[DFT-PBEsol] Al3 Fe2 Ga1 (C2, No. 5), biaxial ε∥ = -1%, (001) plane: volume = 12.4 Å³ per atom
[DFT-HSE06] zinc blende gallium monophosphide (F-43m, No. 216), (H_i–O_P) defect complex: binding energy (positive if they attract) (Fermi level at the valence band's top) = 0.59 eV, binding energy (positive if they attract) (Fermi level at mid-gap) = 1.65 eV, binding energy (positive if they attract) (Fermi level at the conduction band's bottom) = 0.38 eV, binding energy (positive if they attract) (between neutral defects) = 2.42 eV
[r2SCAN+rVV10] Ba4SbTe2I (P2/m): electron mass (along b) = 0.28 m_e, electron mass (along [101]) = 0.29 m_e, electron mass (along [10−1]) = 1.5 m_e
[DFT-r2SCAN] Fe2NiCuN (P4/mmm): density = 7.69 g/cm³
[r2SCAN+rVV10] Bi1 Rb1 (P21/c, No. 14): energy above hull = 0.0 meV/atom, cohesive energy = 2.17 eV/atom, density = 5.60 g/cm³, formation energy with spin-orbit coupling = -0.495 eV/atom
[r2SCAN + SOC] Bi1 Pd6 V1 (P4/mmm, No. 123): orbital moments (spins along a, V) = 0.057 μB, orbital moments (spins along a, Bi) = -0.003 μB
[DFT-r2SCAN] B4 La1 V1 (P6/mmm, No. 191): interband ε2 (0.5 eV) = 37, interband ε2 (0.75 eV) = 40, interband ε2 (1 eV) = 41, interband ε2 (1.25 eV) = 36, interband ε2 (1.5 eV) = 32, interband ε2 (2 eV) = 35
[DFT-r2SCAN] Eu1 S8 Zr4 (R-3m, No. 166): formation energy = -1.95 eV per atom
[PET-OMat-S (machine-learned potential)] C2 Hf1 Ta1 (R-3m, No. 166), biaxial ε∥ = -2%, (10-10) plane: volume = 11.5 Å³ per atom
[DFT-r2SCAN] La1 Si1 Sn1 (Cmcm, No. 63): field gradient Vzz (Si) = -2.23 ×10²¹ V/m², field gradient's asymmetry (Si) = 0.35
[r2SCAN+rVV10 with HSE06 band edges] cubic NaCl (100)/orthorhombic BiCuS2 (001) stack: valence offset (film less substrate) = -1.61 eV, conduction offset (film less substrate) = 3.87 eV
[PET-OMat-S (machine-learned potential)] BeZnHg4S2Se4 (Cm): shear modulus (Hill average) = 19.56 GPa, Young's modulus (Hill average) = 52.03 GPa, Poisson's ratio (Hill average) = 0.330, longitudinal speed of sound in a polycrystal = 3.358 km/s, transverse speed of sound in a polycrystal = 1.690 km/s, elastic Debye temperature = 192.0 K
[DFT-r2SCAN] K2 N4 Np1 Pa1 (P2/m, No. 10): other spins edge below the valence band top = 0.52 eV, other spins edge above the conduction band bottom = 0.36 eV
[DFT-r2SCAN] Rh2 Si1 Y2 (C2/c, No. 15): mean Bader charge (Y) = 1.64 e, mean Bader charge (Rh) = -1.55 e, mean Bader charge (Si) = -0.19 e
[HSE06 + SOC] Au1 In1 O2 (R-3m, No. 166): undoped Seebeck coefficient (600 K) = -142 μV/K, undoped Seebeck coefficient (900 K) = -109 μV/K
[DFT-r2SCAN] AgSnVO5 (C2/c): field gradient Vzz (Ag) = -9.79 ×10²¹ V/m², field gradient's asymmetry (Ag) = 0.92, field gradient Vzz (Sn) = -17.5 ×10²¹ V/m², field gradient's asymmetry (Sn) = 0.13, field gradient Vzz (V) = 2.03 ×10²¹ V/m², field gradient's asymmetry (V) = 0.13
[DFT-HSE06] Mo2 Ni3 O11 Se1 (P-1, No. 2): electronic permittivity = 4.33, refractive index = 2.08, birefringence = 0.112, reflectance below the gap = 0.123, electronic polarisability = 25.2 Å³ per formula unit
[DFT-r2SCAN] Nb2 Ni3 Pt4 (C2/m, No. 12): electrons per atom (filled shells, Nb 4d) = 4.2, band centre from the Fermi level (filled shells, Nb 4d) = -3.27 eV, electrons per atom (filled shells, Ni 3d) = 8.8, band centre from the Fermi level (filled shells, Ni 3d) = -1.59 eV, electrons per atom (filled shells, Pt 5d) = 8.9, band centre from the Fermi level (filled shells, Pt 5d) = -3.98 eV
[r2SCAN with HSE06 band edges] diamond-cubic Ge (Fd-3m), Sr on Ge's site (remark: further charges may be stable): mean phonon energy (hole capture at charge -1) = 16 meV
[r2SCAN+rVV10] Al2 Na7 Sb5 (P21/m, No. 11): elastic constant (C44) = 13.4 GPa, elastic constant (C55) = 19.5 GPa, elastic constant (C66) = 19.4 GPa, elastic constant (C15) = 0.7 GPa, elastic constant (C25) = -1.7 GPa, elastic constant (C35) = 0.1 GPa
[DFT-r2SCAN] K2MgMo2O8·2H2O (P-1, No. 2), 300 K: lattice thermal conductivity within one 100 nm grain (a) = 1.7 W/(m K), lattice thermal conductivity within one 100 nm grain (b) = 1.5 W/(m K), lattice thermal conductivity within one 100 nm grain (c) = 1.4 W/(m K)
[DFT-r2SCAN] (0001)-oriented Pt2 Sn3 surface (P63/mmc, No. 194), terminated by Sn over Pt: outer atoms move out from slab middle (Sn) = -0.07 Å
[r2SCAN+U] nickel(II) niobate (NiNb2O6) (C2/m, No. 12): nearest neighbours (Nb–O) = 1.89 Å, nearest neighbours (Ni–O) = 2.03 Å
[HSE06+D3] C5H8O3S2 (P21/c, No. 14), at p = 1 GPa: lattice constant a = 4.590 Å, lattice constant b = 14.34 Å, lattice constant c = 11.38 Å, density = 1.623 g/cm³, mean distance to the nearest neighbour = 1.189 Å, shortest distance from C to its first shell of neighbours = 1.088 Å; vs measured: C5H8O3S2 (P21/c): a = 4.739, b = 14.784 Å (single crystal, 150 K, single-crystal X-ray diffraction, on the paper's own axes)